NiRhIr2Pt2 (P2/m)
functional: DFT-LDA
volume per atom: 14 Å^3/atom

C5H5N5O5 (C2/c)
functional: r²SCAN+rVV10
volume per atom: 9 Å^3/atom
lab value: volume = 9.46 Å³/atom (293 K, diffraction)

Pb2 Rh3 S2 (R-3m, #166)
functional: r²SCAN
volume per atom: 19 Å^3/atom

Br6 Ca1 Na1 Sm1 (P-31c, #163)
functional: r²SCAN+rVV10
volume per atom: 32 Å^3/atom

Ga1 Pt4 Rh7 (P-1, #2)
functional: r²SCAN
volume per atom: 14 Å^3/atom

Al1 O4 Sb1 (Pnc2, #30)
functional: r²SCAN
volume per atom: 10 Å^3/atom

Cr1 K2 O3 (Cmc2_1, #36)
functional: r²SCAN+U
volume per atom: 18 Å^3/atom

Ba3 Cl1 Ga1 S4 (Pnma, #62)
functional: r²SCAN+rVV10
volume per atom: 27 Å^3/atom
lab value: volume = 27.44 Å³/atom (153 K, diffraction)

Al1 In2 La1 O6 (R-3, #148)
functional: AM05
volume per atom: 14 Å^3/atom

Ag1 Ru1 W2 (P4/mmm, #123)
functional: DFT-LDA
volume per atom: 15 Å^3/atom

Y5Bi4Te5 (I4/mmm)
functional: r²SCAN+rVV10
volume per atom: 30 Å^3/atom

Re1 S3 Se1 Ta1 (P3m1, #156)
functional: SCAN+rVV10
volume per atom: 19 Å^3/atom

Br7 Fr1 Ti2 (P2_1/m, #11)
functional: r²SCAN+U+rVV10
volume per atom: 31 Å^3/atom

Ga1 Hf2 O1 (Cm, #8)
functional: r²SCAN
volume per atom: 15 Å^3/atom

Bi5 Ca2 Pd3 (Cmc2_1, #36)
functional: r²SCAN+rVV10
volume per atom: 25 Å^3/atom

Al6 Co5 Ni1 (Immm, #71)
functional: GGA-PBEsol
volume per atom: 11 Å^3/atom

Br6 Mg1 Sn1 (R-3, #148), +1.5% biaxial strain in the (0001) plane
functional: HISS+SOC
volume per atom: 29 Å^3/atom

Ge1 N1 Zr3 (Cmcm, #63)
functional: PET-OMAD-S (machine-learned potential)
volume per atom: 16 Å^3/atom

zinc-blende CuO, +1.2% uniaxial strain along [110]
functional: MACE-MPA-0 (machine-learned potential)
volume per atom: 12 Å^3/atom
lab value: unstrained CuO (C2/c): volume = 9.85 Å³/atom (diffraction)

Au2 Cd1 S3 Se1 Sn1 (Cm, #8)
functional: vdW-DF3-opt1
volume per atom: 24 Å^3/atom

Ca1 Fe1 Li3 N3 (R-3, #148)
functional: r²SCAN
volume per atom: 11 Å^3/atom

In2 Lu1 Sn1 (P4/mmm, #123)
functional: r²SCAN
volume per atom: 24 Å^3/atom

Ta4CoRh (P4/mcc)
functional: r²SCAN
volume per atom: 16 Å^3/atom

Ac1 F6 Ga1 (R-3m, #166), at 12 GPa
functional: r²SCAN
volume per atom: 12 Å^3/atom

Cr2 Fe1 S4 (C2/m, #12), -2.4% biaxial strain in the (001) plane
functional: GGA-PBEsol
volume per atom: 12 Å^3/atom
lab value: unstrained Cr2 Fe1 S4 (Fd-3m): volume = 17.83 Å³/atom (diffraction)

Ba2 O3 Zn1 (Pnma, #62)
functional: r²SCAN
volume per atom: 17 Å^3/atom
lab value: Ba2 O3 Zn1 (C2/c): volume = 17.36 Å³/atom (diffraction)

Ta12O29(AsO4) (C2)
functional: r²SCAN
volume per atom: 14 Å^3/atom

N1 Sb1 Te1 (P2_1/c, #14), +3% biaxial strain in the (001) plane
functional: rVV10
volume per atom: 36 Å^3/atom

Cr1 Ge3 (P-3m1, #164)
functional: r²SCAN
volume per atom: 21 Å^3/atom

F5 O1 V2 (P1, #1)
functional: HSE
volume per atom: 13 Å^3/atom

Co1 La1 Si1 (P4/nmm, #129)
functional: r²SCAN
volume per atom: 20 Å^3/atom

Cd1 Cs1 S3 Sc1 (Cmcm, #63)
functional: PET-OMat-S (machine-learned potential)
volume per atom: 28 Å^3/atom